First-principles data

r²SCAN predicts that a TiZnLa2O6(010) slab (No. 14) (11.2 Å slab) has a surface ionization potential of 5.98 eV. r²SCAN gives the (001) surface of Y2Pt2In3 (C2/m) (13.6 Å film) a specific surface energy of 1.05 J/m². MACE-MPA-0 (machine-learned potential) gives Al6GaP7 (No. 160) a ΔEf of -0.60 eV per atom. OFR2 predicts that ZnTlAs3O6 (R3) has a direction-averaged hole mass mh (harmonic mean) of 1.159 m_e. r²SCAN+rVV10 and PBEsol+U gives CuMnInTe3 (Cm) a highest longitudinal-optic (LO) polar mode frequency of 209 cm-1. GGA-PBEsol predicts that GaS (No. 166) ([11-20] axis strained uniaxially by +2.4%) has a calculated smallest direct gap of 1.311 eV. When GaS (3-layer polytype, R-3m) is measured, the band gap is 2.55 eV (film, room-temperature photoluminescence). r²SCAN+U+rVV10 predicts that Ba2CrCl6 (P21/c) has an electric field gradient Vzz at Ba of 4.45 ×10²¹ V/m², an EFG asymmetry (Ba) of 0.16, a Ba NQCC (absolute value) of 25.4 MHz, a highest nuclear quadrupole resonance frequency of barium of 12.7 MHz, an electric field gradient Vzz at Cr of -6.15 ×10²¹ V/m² and an EFG asymmetry (Cr) of 0.13. PBEsol+DMFT predicts that V2Zr2Se7Te (Pm) (on the lattice of Hf2Zr2Se7Te) has a max. long-lived d moment (PM state) of 1.487 μ_B, a largest instantaneous d-shell moment m_inst of 2.142 μ_B and a m*/m_band of 2.382. r²SCAN gives TmSeO3Cl (No. 62) an isochoric specific heat capacity (298 K) of 0.362 kJ/(kg K). r²SCAN+SOC predicts that positive charge carriers (holes) in GaYBaS4 (No. 11) has a peak τ-scaled power factor σS²/τ at 300 K of 11 ×10¹⁰ W/(m K² s), a peak τ-scaled power factor σS²/τ at 600 K of 21 ×10¹⁰ W/(m K² s) and a peak τ-scaled power factor σS²/τ at 900 K of 28 ×10¹⁰ W/(m K² s). r²SCAN+SOC gives BeCdTe2 (No. 8) a thermopower of the undoped material at 900 K assuming DOS-proportional scattering of 460 μV K⁻¹. Stillinger-Weber (force field) gives Zn5SeTe4 (I-4m2) an average volume per atom of 27.2 Å3/atom.